RbAgPuBr6 in P-31c
functional: r²SCAN+rVV10
nearest-neighbour Pu–Br distance: 2.77 angstrom
nearest-neighbour Ag–Br distance: 2.85 angstrom
nearest-neighbour Rb–Br distance: 3.35 angstrom

La3CeO4Cl4 in Pmm2
functional: r²SCAN+U
magnetic moment per atom: 0.08 μ_B/atom

hexagonal Gd2O2S in P-3m1
functional: PBEsol+U
magnetic moment per atom: 2.80 μ_B/atom

Ba4LaO5 in I4/m
functional: r2SCAN meta-GGA
mass density: 6.30 g/cc
energy above the convex hull of competing phases: 31 meV/atom
cohesive energy: 5.45 eV per atom
D(EF): 0.21 per eV per atom

Ga2O3 in R3m
functional: DFT (PBEsol)
remark: without LO-TO splitting
maximum zone-center phonon frequency (no LO-TO splitting): 699 cm⁻¹
expt.: Ga2O3 (monoclinic beta, C2/m): highest zone-centre phonon = 766.7 cm⁻¹ (single crystal, 300 K, Raman scattering)

Ta5GaGe2 in I4/mcm
functional: r2SCAN meta-GGA
nearest-neighbour spacing d(Ge–Ge): 2.54 angstrom
nearest-neighbour Ta–Ge distance: 2.58 angstrom
nearest-neighbour Ta–Ga distance: 2.75 angstrom

Ba4OF6 in P42/nmc
functional: r2SCAN meta-GGA
average volume per atom: 21.5 A^3/atom

CuScGeTe3 in Cmcm
functional: HSE06 hybrid DFT
bandgap calculated with spin–orbit coupling (SOC): 0.00 eV

CrMoO4 in C2/m
functional: r²SCAN+U
mass density: 4.78 g/cc

In2O3, H migration by the interstitial mechanism, bixbyite, charge +1
functional: RPA+ on r²SCAN's orbitals
remark: this method missed its lab check
3D migration barrier: 0.89 eV

KLaP2Se6 in P21/c
functional: an independent-particle absorption spectrum (r²SCAN+rVV10, shifted to HSE06's gap)
optical absorption edge taken at α = 1 μm⁻¹: 3.10 eV
Δn(ω→0) in the IPA: 0.141
spread in the absorption edge across light polarizations: 0.09 eV
index of refraction n(λ → ∞) at the independent-particle level: 2.52
electronic contribution to the relative permittivity at the independent-particle level: 6.36
calculated optical absorption edge minus bandgap: 0.11 eV

CsPt(SO4)2 in P-1
functional: r2SCAN meta-GGA
electric field gradient (EFG) Vzz at cesium nuclei: 3.17 ×10²¹ V/m²
asymmetry parameter of the electric field gradient at Cs: 0.98
size of the Cs NMR quadrupolar coupling CQ: 0.263 MHz
highest ν_NQR(Cs): 0.050 MHz
electric field gradient (EFG) Vzz at sulfur nuclei: -5.07 ×10²¹ V/m²
asymmetry parameter of the electric field gradient at S: 0.92